Simulation summary

formula; space group; case; method; remark; result; experimental value
LaH2At; Pmmn; -; r²SCAN; -; E_f -0.98 eV per atom; -
Ca8 Mg1 Pd2; C2/m; -; r²SCAN; -; "free-carrier plasma frequency 2.75 eV; root mean square (RMS) electron velocity on the Fermi surface 3.34 ×10⁵ m/s; λ × ρ_0 24.1 ×10⁻¹⁶ Ω m²; lowest plasma frequency ω_p 2.57 eV; highest plasma frequency ω_p in any direction 2.93 eV; product of bulk resistivity and mean free path (ρ_0λ) along the optimal axis 21.6 ×10⁻¹⁶ Ω m²"; -
C1 Hf1 Te1 Zr1; R3m; -; r²SCAN; -; "free-carrier plasma frequency 2.57 eV; root mean square (RMS) electron velocity on the Fermi surface 5.18 ×10⁵ m/s; λ × ρ_0 39.8 ×10⁻¹⁶ Ω m²; lowest plasma frequency ω_p 2.12 eV; highest plasma frequency ω_p in any direction 2.77 eV; product of bulk resistivity and mean free path (ρ_0λ) along the optimal axis 34.5 ×10⁻¹⁶ Ω m²"; -
tetradymite-type Bi₂Te₂Se; -; +3% [11̄00] uniaxial strain, lateral dimensions fixed; GW (G0W0 from r2SCAN); -; calculated band gap 0.60 eV; unstrained Bi2Te2Se (R-3m): band gap = 0.29 eV (maximum of Bi2Te3-Bi2Se3 alloy series, near this composition)
Am3 Mn4 O12 Y1; Pm; -; HSE06; -; calculated band gap 1.83 eV; -
Cd1 Hg2 Mg1 S4; I4̄2m; -; r²SCAN; signs depend on the cell's orientation; nonlinear optical coefficient d14 27.1 pm/V; -
Ga1 Rh4 Zn3; P4/mmm; -; r²SCAN; -; "free-carrier plasma frequency 6.49 eV; root mean square (RMS) electron velocity on the Fermi surface 7.74 ×10⁵ m/s; λ × ρ_0 9.41 ×10⁻¹⁶ Ω m²; lowest plasma frequency ω_p 6.48 eV; highest plasma frequency ω_p in any direction 6.49 eV; product of bulk resistivity and mean free path (ρ_0λ) along the optimal axis 9.30 ×10⁻¹⁶ Ω m²"; -
Cu2Cd Laves phase; P63/mmc; -; r²SCAN; metallic, and in good metals electrons carry most of the heat; "electronic thermal conductivity LσT at room temperature (Wiedemann–Franz) 110 W m⁻¹ K⁻¹; bulk modulus divided by modulus of rigidity 3.50; longitudinal acoustic velocity 4.18 km/s; transverse sound velocity 1.90 km/s; Debye sound velocity v_D 2.14 km/s; Debye temperature (Θ_D) 263 K; amorphous limit of the lattice thermal conductivity 0.75 W m⁻¹ K⁻¹"; -
Ag1 Ge4 Rb3; Pmmn; -; r²SCAN; -; V/N 33.5 Å³ per atom; -
C2H9BKN; P21/c; Si on N's site; r2SCAN+rVV10 with HSE06 band edges; -; "number of unpaired electrons in the +1 charge state 0.00; number of unpaired electrons in the 0 charge state 1; number of unpaired electrons in the -1 charge state 0.00"; -
dicalcium cuprate; Immm; -; r²SCAN; -; "a-axis lattice constant 3.248 Å; unit cell dimension b 3.785 Å; c-axis length 12.10 Å; ρ 4.281 g cm⁻³; average nearest-neighbor distance 2.046 Å; shortest Ca–neighbor distance in the first coordination shell 2.309 Å"; a = 3.259, b = 3.779, c = 12.239 Å (diffraction, on the paper's own axes), density = 4.28 g/cm³ (single crystal, directly measured density)
Bi1 K3 O3; I4̄3m; -; QSGW with the vertex; -; "E_g (QSGW with vertex corrections) 5.88 eV; lowest direct QP bandgap (QSGW incl. vertex correction) 5.90 eV"; -
La3RhAg2; Cmmm; -; r²SCAN; -; "La 5d partial density of states at the Fermi level per eV per La atom 1.05; La 4f partial density of states at the Fermi level per eV per La atom 0.12; Rh 4d partial density of states at the Fermi level per eV per Rh atom 0.37; Ag 4d partial density of states at the Fermi level per eV per Ag atom 0.063"; -
Mg1 Se2 Zn1; I4̄2d; -; r²SCAN; -; E_f -1.15 eV per atom; -
SrCa(O2)2; C2/m; (100) surface; r²SCAN; -; surface energy 0.27 J/m^2; -
Fe1 Ge1 Mo1 O6; P4₂nm; -; r2SCAN+U; -; "high-frequency edge of the phonon DOS 820 cm⁻¹; mean phonon frequency 402 cm⁻¹; Debye temperature from the mean phonon frequency 771 K; maximum phonon gap 0 cm⁻¹; E_ZPE 74.8 meV atom⁻¹; specific isochoric heat capacity c_v at T = 298 K 0.508 J/(g K)"; -